Simulation summary

DFT (PBEsol) gives SSeSnSr [Pmm2, no. 25] a lowest zone-center optical phonon frequency (negative if imaginary) of 37.06 cm-1, a mean linear expansion coefficient α at room temperature of 11.70 ×10⁻⁶ K⁻¹, an average Grüneisen parameter at room temperature of 1.033, an isobaric heat capacity C_p at room temperature of 97.52 J/(mol K) and an entropy at 298.15 K of 164.68 J/(mol K).
Experiment gives CuGaSe2 (chalcopyrite, I-42d) at ambient pressure a linear thermal expansion coefficient of 5 10⁻⁶/K (along c). DFT (PBEsol) predicts that chalcopyrite copper gallium diselenide (CuGaSe2) [I-42d, no. 122] (under 2 GPa) has a lowest zone-center optical phonon frequency (negative if imaginary) of 60.57 cm-1, a mean linear expansion coefficient α at room temperature of 6.057 ×10⁻⁶ K⁻¹, an average Grüneisen parameter at room temperature of 0.785, an isobaric heat capacity C_p at room temperature of 94.36 J/(mol K) and an entropy at 298.15 K of 142.76 J/(mol K).
DFT (PBEsol) gives Ba2Ge [Fm-3m, no. 225] a lowest zone-center optical phonon frequency (negative if imaginary) of 71.84 cm-1, a mean linear expansion coefficient α at room temperature of 18.05 ×10⁻⁶ K⁻¹, an average Grüneisen parameter at room temperature of 1.221, an isobaric heat capacity C_p at room temperature of 75.36 J/(mol K) and an entropy at 298.15 K of 155.67 J/(mol K).
DFT (PBEsol) predicts that Co2HfSi2 [I4/mmm] has a lowest zone-center optical phonon frequency (negative if imaginary) of 142.8 cm-1, a mean linear expansion coefficient α at room temperature of 7.604 ×10⁻⁶ K⁻¹, an average Grüneisen parameter at room temperature of 1.710, an isobaric heat capacity C_p at room temperature of 108.85 J/(mol K) and an entropy at 298.15 K of 122.00 J/(mol K).
Experiment gives VB2 (P6/mmm) a linear thermal expansion coefficient of 7.6 10⁻⁶/K (300 to 1300 K) and a linear thermal expansion coefficient of 4.7 10⁻⁶/K (in the basal plane, 300 K, high-temperature X-ray powder diffraction). Experiment gives VB2 (hexagonal, P6/mmm) a heat capacity of 48.6 J/(mol K). DFT (PBEsol) gives vanadium diboride (VB2) [R-3m, no. 166] a lowest zone-center optical phonon frequency (negative if imaginary) of 394.4 cm-1, a mean linear expansion coefficient α at room temperature of 4.723 ×10⁻⁶ K⁻¹, a linear thermal expansivity normal to the c-axis at room temperature of 4.416 ×10⁻⁶ K⁻¹, an α_c at room temperature of 5.336 ×10⁻⁶ K⁻¹, an average Grüneisen parameter at room temperature of 1.124 and an isobaric heat capacity C_p at room temperature of 49.23 J/(mol K).
PET-OMAD-S (machine-learned potential) predicts that Si5Sn [P2/m, no. 10] has a lowest zone-center optical phonon frequency (negative if imaginary) of 51.14 cm-1, a mean linear expansion coefficient α at room temperature of 2.225 ×10⁻⁶ K⁻¹, an average Grüneisen parameter at room temperature of 0.325, an isobaric heat capacity C_p at room temperature of 125.94 J/(mol K) and an entropy at 298.15 K of 147.84 J/(mol K).
DFT (PBEsol) predicts that CaCdCuLa [F-43m, no. 216] has a lowest zone-center optical phonon frequency (negative if imaginary) of 62.31 cm-1, a mean linear expansion coefficient α at room temperature of 16.66 ×10⁻⁶ K⁻¹, an average Grüneisen parameter at room temperature of 1.494, an isobaric heat capacity C_p at room temperature of 101.88 J/(mol K) and an entropy at 298.15 K of 187.96 J/(mol K).
PET-OMAD-S (machine-learned potential) gives ScInN2 [Pmmm] a lowest zone-center optical phonon frequency (negative if imaginary) of 102.8 cm-1, a mean linear expansion coefficient α at room temperature of 10.21 ×10⁻⁶ K⁻¹, an average Grüneisen parameter at room temperature of 1.991, an isobaric heat capacity C_p at room temperature of 82.48 J/(mol K) and an entropy at 298.15 K of 82.20 J/(mol K).
DFT (PBEsol) predicts that ordered Mg0.5Cd0.5Te [I-42d, no. 122] has a lowest zone-center optical phonon frequency (negative if imaginary) of 38.99 cm-1, an average ε_∞ of 6.885, a mean linear expansion coefficient α at room temperature of 3.282 ×10⁻⁶ K⁻¹, an average Grüneisen parameter at room temperature of 0.324, an isobaric heat capacity C_p at room temperature of 47.88 J/(mol K) and an entropy at 298.15 K of 86.84 J/(mol K).
r2SCAN meta-GGA predicts that Ge3P4 [P-43m, no. 215] has a lowest zone-center optical phonon frequency (negative if imaginary) of 111.1 cm-1, a mean linear expansion coefficient α at room temperature of 5.605 ×10⁻⁶ K⁻¹, an average Grüneisen parameter at room temperature of 0.607, an isobaric heat capacity C_p at room temperature of 154.14 J/(mol K) and an entropy at 298.15 K of 183.40 J/(mol K).
PET-OMAD-S (machine-learned potential) gives GeHfRu2 [P4/mmm, no. 123] a lowest zone-center optical phonon frequency (negative if imaginary) of 117.1 cm-1, a mean linear expansion coefficient α at room temperature of 7.964 ×10⁻⁶ K⁻¹, a linear thermal expansivity normal to the c-axis at room temperature of 6.609 ×10⁻⁶ K⁻¹, an α_c at room temperature of 10.67 ×10⁻⁶ K⁻¹, an average Grüneisen parameter at room temperature of 1.974 and an isobaric heat capacity C_p at room temperature of 95.36 J/(mol K).
In experiments on RuTe2 (Pa-3), the heat capacity is 72.42 J/(mol K) (powder, 298.15 K, adiabatic calorimetry) and the standard entropy is 94.95 J/(mol K) (powder, 298.15 K, adiabatic calorimetry). r2SCAN meta-GGA predicts that ruthenium ditelluride (RuTe2) [Pa-3, no. 205] has a lowest zone-center optical phonon frequency (negative if imaginary) of 104.8 cm-1, a mean linear expansion coefficient α at room temperature of 7.587 ×10⁻⁶ K⁻¹, an average Grüneisen parameter at room temperature of 1.556, an isobaric heat capacity C_p at room temperature of 71.64 J/(mol K) and an entropy at 298.15 K of 97.74 J/(mol K).
r2SCAN meta-GGA predicts that MgSnSr [Pnma, no. 62] has a lowest zone-center optical phonon frequency (negative if imaginary) of 62.12 cm-1, a mean linear expansion coefficient α at room temperature of 15.91 ×10⁻⁶ K⁻¹, an average Grüneisen parameter at room temperature of 1.401, an isobaric heat capacity C_p at room temperature of 73.41 J/(mol K) and an entropy at 298.15 K of 117.27 J/(mol K).
DFT (PBEsol) predicts that Sc3GaN4 [Cmmm] has a lowest zone-center optical phonon frequency (negative if imaginary) of 95.59 cm-1, a mean linear expansion coefficient α at room temperature of 9.927 ×10⁻⁶ K⁻¹, an average Grüneisen parameter at room temperature of 2.117, an isobaric heat capacity C_p at room temperature of 156.96 J/(mol K) and an entropy at 298.15 K of 139.92 J/(mol K).
DFT (PBEsol) gives ordered Sn0.5Si0.5S2 [I-4, no. 82] a lowest zone-center optical phonon frequency (negative if imaginary) of 87.75 cm-1, an average ε_∞ of 5.887, a mean linear expansion coefficient α at room temperature of 13.86 ×10⁻⁶ K⁻¹, an average Grüneisen parameter at room temperature of 0.502, an isobaric heat capacity C_p at room temperature of 65.07 J/(mol K) and an entropy at 298.15 K of 87.75 J/(mol K).
PET-OMAD-S (machine-learned potential) gives AgMgY2 [Fm-3m, no. 225] a lowest zone-center optical phonon frequency (negative if imaginary) of 75.33 cm-1, a mean linear expansion coefficient α at room temperature of 16.88 ×10⁻⁶ K⁻¹, an average Grüneisen parameter at room temperature of 1.657, an isobaric heat capacity C_p at room temperature of 98.64 J/(mol K) and an entropy at 298.15 K of 169.64 J/(mol K).
PET-OMAD-S (machine-learned potential) gives AgIn3As2Se2 [P-4m2] a lowest zone-center optical phonon frequency (negative if imaginary) of 37.12 cm-1, a mean linear expansion coefficient α at room temperature of 3.207 ×10⁻⁶ K⁻¹, an average Grüneisen parameter at room temperature of 0.352, an isobaric heat capacity C_p at room temperature of 191.68 J/(mol K) and an entropy at 298.15 K of 333.12 J/(mol K).
r2SCAN meta-GGA gives MgHfGa2 [P4/mmm] a lowest zone-center optical phonon frequency (negative if imaginary) of 122.0 cm-1, a mean linear expansion coefficient α at room temperature of 12.92 ×10⁻⁶ K⁻¹, a linear thermal expansivity normal to the c-axis at room temperature of 15.95 ×10⁻⁶ K⁻¹, an α_c at room temperature of 6.877 ×10⁻⁶ K⁻¹, an average Grüneisen parameter at room temperature of 1.658 and an isobaric heat capacity C_p at room temperature of 96.48 J/(mol K).
PET-OMAD-S (machine-learned potential) gives nickel germanide (NiGe) [P2_13, no. 198] a lowest zone-center optical phonon frequency (negative if imaginary) of 86.96 cm-1, a mean linear expansion coefficient α at room temperature of 17.62 ×10⁻⁶ K⁻¹, an average Grüneisen parameter at room temperature of 2.436, an isobaric heat capacity C_p at room temperature of 49.34 J/(mol K) and an entropy at 298.15 K of 70.66 J/(mol K).
PET-OMAD-S (machine-learned potential) predicts that Ti2N2O [I4/mmm] has a lowest zone-center optical phonon frequency (negative if imaginary) of 192.6 cm-1, a mean linear expansion coefficient α at room temperature of 1.464 ×10⁻⁶ K⁻¹, an average Grüneisen parameter at room temperature of 0.356, an isobaric heat capacity C_p at room temperature of 89.30 J/(mol K) and an entropy at 298.15 K of 81.80 J/(mol K).
r2SCAN meta-GGA gives BaFMgSb [P4/nmm, no. 129] a lowest zone-center optical phonon frequency (negative if imaginary) of 64.41 cm-1, a mean linear expansion coefficient α at room temperature of 15.45 ×10⁻⁶ K⁻¹, an average Grüneisen parameter at room temperature of 1.280, an isobaric heat capacity C_p at room temperature of 96.08 J/(mol K) and an entropy at 298.15 K of 144.52 J/(mol K).
DFT (PBEsol) predicts that NiAl5 [C2/m] has a lowest zone-center optical phonon frequency (negative if imaginary) of 114.0 cm-1, a mean linear expansion coefficient α at room temperature of 18.39 ×10⁻⁶ K⁻¹, an average Grüneisen parameter at room temperature of 2.287, an isobaric heat capacity C_p at room temperature of 141.60 J/(mol K) and an entropy at 298.15 K of 166.14 J/(mol K).
DFT (PBEsol) gives scandium niobate (ScNbO4) [C2/m, no. 12] a lowest zone-center optical phonon frequency (negative if imaginary) of 82.11 cm-1, an average ε_∞ of 4.677, a mean linear expansion coefficient α at room temperature of 2.120 ×10⁻⁶ K⁻¹, an average Grüneisen parameter at room temperature of 0.453, an isobaric heat capacity C_p at room temperature of 113.40 J/(mol K) and an entropy at 298.15 K of 110.88 J/(mol K).
r2SCAN meta-GGA predicts that Mo3Ti [P4/mmm, no. 123] has a lowest zone-center optical phonon frequency (negative if imaginary) of 147.8 cm-1, a mean linear expansion coefficient α at room temperature of 5.862 ×10⁻⁶ K⁻¹, an average Grüneisen parameter at room temperature of 1.582, an isobaric heat capacity C_p at room temperature of 94.56 J/(mol K) and an entropy at 298.15 K of 111.48 J/(mol K).
PET-OMAD-S (machine-learned potential) gives Mg2O4Zr [C2/m, no. 12] a lowest zone-center optical phonon frequency (negative if imaginary) of 147.6 cm-1, a mean linear expansion coefficient α at room temperature of 7.853 ×10⁻⁶ K⁻¹, an average Grüneisen parameter at room temperature of 1.265, an isobaric heat capacity C_p at room temperature of 133.42 J/(mol K) and an entropy at 298.15 K of 121.38 J/(mol K).
DFT (PBEsol) gives HfSiSe [P4/nmm] a lowest zone-center optical phonon frequency (negative if imaginary) of 96.92 cm-1, a mean linear expansion coefficient α at room temperature of 9.109 ×10⁻⁶ K⁻¹, an average Grüneisen parameter at room temperature of 1.553, an isobaric heat capacity C_p at room temperature of 69.03 J/(mol K) and an entropy at 298.15 K of 85.50 J/(mol K).
DFT (PBEsol) gives ordered Sc0.8Al0.2N [I4/m, no. 87] a lowest zone-center optical phonon frequency (negative if imaginary) of 103.9 cm-1, a mean linear expansion coefficient α at room temperature of 9.768 ×10⁻⁶ K⁻¹, a linear thermal expansivity normal to the c-axis at room temperature of 6.311 ×10⁻⁶ K⁻¹, an α_c at room temperature of 16.68 ×10⁻⁶ K⁻¹, an average Grüneisen parameter at room temperature of 2.192 and an isobaric heat capacity C_p at room temperature of 38.18 J/(mol K).
As measured, BaCO3 (Pnma) has a linear thermal expansion coefficient of 23.2 10⁻⁶/K (powder, 298 to 1067 K, synchrotron X-ray diffraction) and a standard entropy of 112.1 J/(mol K) (298 K). As measured, BaCO3 (witherite, Pnma) has a heat capacity of 85.4 J/(mol K) (298 K). DFT (PBEsol) gives monoclinic barium carbonate (BaCO3) a lowest zone-center optical phonon frequency (negative if imaginary) of 63.43 cm-1, a mean linear expansion coefficient α at room temperature of 16.13 ×10⁻⁶ K⁻¹, an average Grüneisen parameter at room temperature of 1.185, an isobaric heat capacity C_p at room temperature of 85.25 J/(mol K) and an entropy at 298.15 K of 114.75 J/(mol K).
r2SCAN meta-GGA predicts that Ba2CaTe3 [P-3m1, no. 164] has a lowest zone-center optical phonon frequency (negative if imaginary) of 56.02 cm-1, a mean linear expansion coefficient α at room temperature of 14.98 ×10⁻⁶ K⁻¹, a linear thermal expansivity normal to the c-axis at room temperature of 15.20 ×10⁻⁶ K⁻¹, an α_c at room temperature of 14.54 ×10⁻⁶ K⁻¹, an average Grüneisen parameter at room temperature of 1.460 and an isobaric heat capacity C_p at room temperature of 149.82 J/(mol K).
r2SCAN meta-GGA predicts that B5N3P2 [Imm2] has a lowest zone-center optical phonon frequency (negative if imaginary) of 289.0 cm-1, a mean linear expansion coefficient α at room temperature of 3.246 ×10⁻⁶ K⁻¹, an average Grüneisen parameter at room temperature of 0.992, an isobaric heat capacity C_p at room temperature of 118.1 J/(mol K) and an entropy at 298.15 K of 65.56 J/(mol K).
DFT (PBEsol) predicts that GaAlP2 [R3m] has a lowest zone-center optical phonon frequency (negative if imaginary) of 78.02 cm-1, a mean linear expansion coefficient α at room temperature of 4.681 ×10⁻⁶ K⁻¹, a linear thermal expansivity normal to the c-axis at room temperature of 4.856 ×10⁻⁶ K⁻¹, an α_c at room temperature of 4.332 ×10⁻⁶ K⁻¹, an average Grüneisen parameter at room temperature of 0.635 and an isobaric heat capacity C_p at room temperature of 85.52 J/(mol K).
DFT (PBEsol) gives Y6Al2N [Fm-3m] a lowest zone-center optical phonon frequency (negative if imaginary) of 51.61 cm-1, a mean linear expansion coefficient α at room temperature of 10.25 ×10⁻⁶ K⁻¹, an average Grüneisen parameter at room temperature of 1.227, an isobaric heat capacity C_p at room temperature of 216.36 J/(mol K) and an entropy at 298.15 K of 308.79 J/(mol K).